Computed values

Crystal & Symmetry & Method & Result & measured \\
\hline
Nb$_4$C$_3$Br$_2$ & #164 & vdW-DF3-opt2 & net magnetic moment 0.0 μB per atom & - \\
Sr$_4$Ca$_4$Co$_5$Fe$_3$O$_{24}$ & #1 & HSE06 & sizes of the largest moments within atomic spheres (Fe) 3.41 μB; sizes of the largest moments within atomic spheres (Co) 2.77 μB; sizes of the largest moments within atomic spheres (O) 0.22 μB & - \\
CaMn$_2$As$_2$ & #164 & r2SCAN with spin–orbit coupling & magnetic anisotropy constant -0.67 MJ/m³; magnetic anisotropy energy -0.23 meV per magnetic atom & - \\
Ti$_2$Ni$_2$GaSb & #122 & r2SCAN & rms displacement at 298 K (Ti, c) 0.066 Å; rms displacement at 298 K (Ti, perpendicular to c) 0.067 Å; rms displacement at 298 K (Ni, c) 0.066 Å; rms displacement at 298 K (Ni, perpendicular to c) 0.065 Å; rms displacement at 298 K (Ga, c) 0.068 Å; rms displacement at 298 K (Ga, perpendicular to c) 0.071 Å & - \\
Pa$_3$P$_4$ & #220 & r2SCAN & electrons per atom (filled shells, Pa 6d) 3.0; electrons per atom (filled shells, Pa 5f) 1.7; band centre from the Fermi level (filled shells, Pa 5f) -1.51 eV; electrons per atom (filled shells, P 3p) 3.3; band centre from the Fermi level (filled shells, P 3p) -3.22 eV & - \\
Ni$_4$Ta$_2$O$_9$ & #165 & HSE06 & electronic permittivity 4.55; refractive index 2.13; birefringence 0.040; reflectance below the gap 0.131; electronic polarisability 20.6 Å³ per formula unit & - \\
IrGe & Pnma & PBEsol with spin–orbit coupling & plasma energy 4.5 eV; root mean square Fermi speed 0.45 ×10⁶ m/s; states of both spins at Fermi level 0.58 per eV per atom; electron phonon coupling lambda 0.80; transport electron phonon coupling 0.81; phonon energy below which half of the transport coupling lies 7.7 meV & electron–phonon coupling constant 0.78 (polycrystal, by McMillan's formula, McMillan formula from measured Tc and calorimetric Debye temperature) \\
Ba$_2$La$_2$NiTe$_2$O$_{12}$ & #148 & r2SCAN+U & bulk over shear modulus 1.93; longitudinal sound speed 5.21 km/s; transverse sound speed 2.88 km/s; mean sound speed 3.21 km/s; Debye temperature 400 K; minimum lattice thermal conductivity 1.1 W/(m K) & - \\
Pb3SnSTe3 & R3m & r2SCAN & lowest optical phonon at the zone centre (negative if imaginary) 17.62 cm⁻¹ & - \\
Sr$_2$AlNbO$_6$ & #225 & r2SCAN & electron Frohlich coupling 2.93; electron polaron binding 235 meV; electron polaron mass 2.3 m_e; hole Frohlich coupling 3.36; hole polaron binding 271 meV; hole polaron mass 4.0 m_e & - \\
K2NiF4-type Sr$_2$RuO$_4$ & - & revPBE & longitudinal speed of sound 6.00 km/s; transverse speed of sound 3.32 km/s; Debye temperature 454 K & Debye temperature 465 K (300 K, from elastic constants by resonant ultrasound spectroscopy) \\
Ir5In2B4 & Cm & r2SCAN & plasma frequency 2.65 eV; rms Fermi velocity 3.67 ×10⁵ m/s; resistivity times mean free path 27.7 ×10⁻¹⁶ Ω m²; lowest plasma frequency 2.11 eV; highest plasma frequency 3.16 eV; resistivity times mean free path along best axis 20.6 ×10⁻¹⁶ Ω m² & - \\
Pb4H6Cl10Si4 & P-1 & r2SCAN+D3(BJ) & mean electron effective mass 1.02 electron masses & - \\
Ag$_3$Zn$_2$Ga & #63 & r2SCAN & resistivity times mean free path along worst axis 16.5 ×10⁻¹⁶ Ω m² & - \\
Sn$_2$BiGaSe$_2$S$_3$ & #8 & PBEsol & onset of strong absorption (10 per μm) 1.427 eV; reflectance at 589 nm 50.36 %; refractive index at 589 nm 4.602; extinction coefficient at 589 nm 2.387; refractive index at 193 nm 1.291; extinction coefficient at 193 nm 1.949 & - \\
Sn$_3$BrF$_5$ & #14 & r2SCAN shifted to the HSE06 gap & refractive index at long wavelengths 1.98; electronic permittivity 3.93; refractive index at 589 nm 2.06; birefringence at long wavelengths 0.038; birefringence at 589 nm 0.047; Abbe number 17 & - \\